DFT results

* Zr$_4$Zn$_2$O (space group C2/m): DFT (r2SCAN) mean force-constant self-term for Zr 143 N/m, mean force-constant self-term for Zn 105 N/m, mean force-constant self-term for O 145 N/m
* La6Al2SiS14 (space group P3): DFT (r2SCAN) electron effective mass in the ab plane 1.2 m_0, electron effective mass along [001] 0.85 m_0
* La4Pd5Au2 (space group P2/m): DFT (r2SCAN) interband ε$_2$ at 3 eV 13, interband ε$_2$ at 5 eV 8.5
* Li$_3$CaMnN$_3$ (space group R$\bar{3}$): DFT (r2SCAN) average atomic basin volume of lithium from Bader analysis 3.0 Å³, average atomic basin volume of calcium from Bader analysis 12.4 Å³, average atomic basin volume of manganese from Bader analysis 10.1 Å³, average atomic basin volume of nitrogen from Bader analysis 18.2 Å³
* NaSr$_3$RuO$_6$ (space group R$\bar{3}$c): DFT (r2SCAN) shear modulus 60.3 GPa, E-modulus 152 GPa, Poisson ratio (ν) 0.26, D$_{calc}$ 5.20 g/cm^3, K 104 GPa, A^U 0.04
* O'3-NaNiO$_2$: DFT (r2SCAN) incompressibility 131 GPa; vs experiment: bulk modulus = 119.6 GPa (monoclinic Jahn-Teller distorted layered, 290 K, high-pressure neutron powder diffraction)
* Zn$_2$Zr$_2$B$_2$TeO$_{12}$ (space group C2), temperature: 300: Boltzmann equation in PET-MAD, on a structure that the potential relaxed and DFT didn't average lattice thermal conductivity at room temperature from the Boltzmann transport equation with a machine-learned potential 4.16 W m⁻¹ K⁻¹, highest principal lattice thermal conductivity at room temperature from the Peierls–Boltzmann equation with a machine-learned force field 4.34 W m⁻¹ K⁻¹, lowest directional lattice thermal conductivity at room temperature from the Boltzmann transport equation with a machine-learning interatomic potential 3.97 W m⁻¹ K⁻¹, κ$_L$ anisotropy (max/min) at room temperature from the phonon BTE with an ML potential 1.09, mean phonon thermal conductivity κ$_{ph}$ at room temperature for isotopically pure material (Boltzmann transport, machine-learned force field) 4.20 W m⁻¹ K⁻¹, mode-averaged relative phonon linewidth ⟨Γ/ω⟩ (MLFF + BTE, 300 K) 2.11 %
* K3NaAu2As2 (space group Pm): r2SCAN+rVV10 shifted to the HSE06 gap refractive index (589 nm, 31° from c) 2.70, index of refraction at 589 nm along a principal axis tilted 45° from a 4.00, refractive index n along [010] at λ = 589 nm 4.84
* CsBiTe$_2$ (space group R3m): DFT (r2SCAN) calculated minimum direct band gap 1.587 eV
* SrTe$_2$F$_{10}$ (space group C2/c): r2SCAN+rVV10 C$_{11}$ 58.1 GPa, C$_{12}$ 29.7 GPa, C$_{13}$ 21.4 GPa, C$_{22}$ 78.2 GPa, C$_{23}$ 29.5 GPa, C$_{33}$ 55.4 GPa
* Mn$_2$TiTe$_4$ (space group C2/m): PBEsol+DMFT at 600 K with a fixed double counting magnetic-ion contribution to the states at the poorer edge of the DMFT gap (0 if there is no gap or a wide band sets it) 0.00 %, mean long-time local moment on manganese in dynamical mean-field theory 4.04 Bohr magnetons
* Pb$_3$Ge$_5$ (space group Amm2): hybrid DFT (HSE06) volume 29.4 A^3/atom